Crystal  Space group  System  expt.  Theory  Remark  Result
B1 strontium telluride  -  -  -  DFT-PBEsol  -  hole effective mass mh* harmonically averaged over directions 0.327 m₀; Voigt–Reuss–Hill shear modulus 21.78 GPa; E_VRH 54.30 GPa; elastic stiffness coefficient c11 86.36 GPa; elastic stiffness coefficient c12 10.36 GPa
VNCl  Pmmn  -  -  r²SCAN+rVV10  the magnetic order is undecided  largest atomic magnetic moment 0.87 μ_B; net magnetization 0.24 T; magnitude of the spin polarisation P at the Fermi energy 75 %; energetic preference for ferromagnetism over the lowest-lying alternative ordering 0.5 meV per magnetic atom
Si₂CO₂  I-4m2  sheet, layer count 2  -  revPBE+D3(BJ)  -  cleaving energy 0.53 J/m2
LiNiF₃  R-3  -  -  r²SCAN+U  -  calculated density 3.95 g/cm^3
Hf₂NbCN₂  P3m1  -  -  DFT-r2SCAN  -  formation energy per atom -1.49 eV per atom
BeGa2O4  Fd-3m  -  -  DFT-PBE  -  calculated density 5.42 g/cm^3; energy relative to the most stable decomposition products 111 meV per atom; cohesive energy Ec 5.04 eV per atom
FeRhSi  P-3m1  -  -  r²SCAN+rVV10  -  largest atomic magnetic moment 3.16 μ_B; net magnetization 0.91 T; magnitude of the spin polarisation P at the Fermi energy 5 %; energetic preference for ferromagnetism over the lowest-lying alternative ordering 13 meV per magnetic atom
ZrTi2B6  R-3m  -  -  DFT-PBE  -  atomic volume 9.2 Å³/atom
hcp Ag  P63/mmc  -3% biaxial strain in the (0001) plane  unstrained Ag (P63/mmc): volume = 17.81 Å³/atom (diffraction)  PET-OMat-S (machine-learned potential)  -  atomic volume 17.3 Å³/atom
ZrCoB₄  Cmmm  non-spin-polarized  -  DFT-r2SCAN  -  incompressibility 263 GPa
TiSiC₂  P-4m2  -  -  DFT-PBEsol  without LO-TO splitting  top zone-centre optical mode 810 1/cm
Na₂ZnGeS₄  I-4  -  -  DD-RSH-CAM with spin-orbit coupling  -  theoretical E_gap 4.65 eV